{"compound": "hexagonal Ti5Ge3", "space_group": "P63/mcm", "measured": "volume = 16.06 Å³/atom (diffraction)", "method": "r²SCAN", "zero point swelling [% of volume]": 0.44, "volume at 300 K [Å³/atom]": 16.17, "density at 300 K [g/cm³]": 5.87, "static bulk modulus [GPa]": 138, "bulk modulus at 0 K [GPa]": 136, "bulk modulus at 300 K [GPa]": 134}